{"compound": "TaNi7P2", "space_group": "I4/mmm, no. 139", "method": "r²SCAN", "E_form [eV/atom]": -0.43}
{"compound": "ordered In1.5Ga0.5F3", "space_group": "Fm-3m, no. 225", "method": "r²SCAN", "E_form [eV/atom]": -2.19}
{"compound": "C15 GdPt2", "method": "DFT-LDA", "E_form [eV/atom]": -1.13, "measured": "formation enthalpy = -1.036 eV/atom (powder, direct synthesis calorimetry)"}
{"compound": "Ba6ZrO8", "space_group": "Fm-3m", "method": "r2SCAN+rVV10", "E_form [eV/atom]": -3.05}
{"compound": "Cs2TiBr4F2", "space_group": "C2/m, no. 12", "method": "r2SCAN+rVV10", "E_form [eV/atom]": -2.34}
{"compound": "TmH3", "space_group": "P63/mmc", "method": "GGA-PBEsol", "E_form [eV/atom]": -0.51}
{"compound": "Ra2LuTaO6", "space_group": "R-3m, no. 166", "method": "PBE0", "E_form [eV/atom]": -3.19}
{"compound": "C27H20OSe2", "space_group": "P-1", "method": "r2SCAN+D3(BJ)", "remark": "doubtful: the cell isn't fully relaxed", "E_form [eV/atom]": -0.03}
{"compound": "AlTi3N2 MAX phase", "method": "r²SCAN", "E_form [eV/atom]": -1.51}
{"compound": "CaAu2Zn", "space_group": "R-3m, no. 166", "method": "r²SCAN", "E_form [eV/atom]": -0.59}
{"compound": "Ca3Bi2O", "space_group": "Cmcm, no. 63", "method": "r2SCAN+rVV10", "E_form [eV/atom]": -1.69}
{"compound": "Ac2NI3", "space_group": "Pbcn, no. 60", "method": "vdW-DF-cx", "E_form [eV/atom]": -1.61}
{"compound": "Ti6Ge5", "space_group": "Ibam, no. 72", "method": "r²SCAN", "E_form [eV/atom]": -0.71, "measured": "formation enthalpy = -772 kJ/mol (by the third law with an estimated entropy, at 298 K, by Knudsen effusion mass spectrometry)"}
{"compound": "RbCoGaF6", "space_group": "P-31m", "method": "GGA-PBEsol", "E_form [eV/atom]": -2.29}
{"compound": "BaIr6B4", "space_group": "P6/mmm, no. 191", "method": "r²SCAN", "E_form [eV/atom]": -0.32}
{"compound": "SmCuO3", "space_group": "Pnma, no. 62", "method": "r2SCAN+U", "E_form [eV/atom]": -2.26}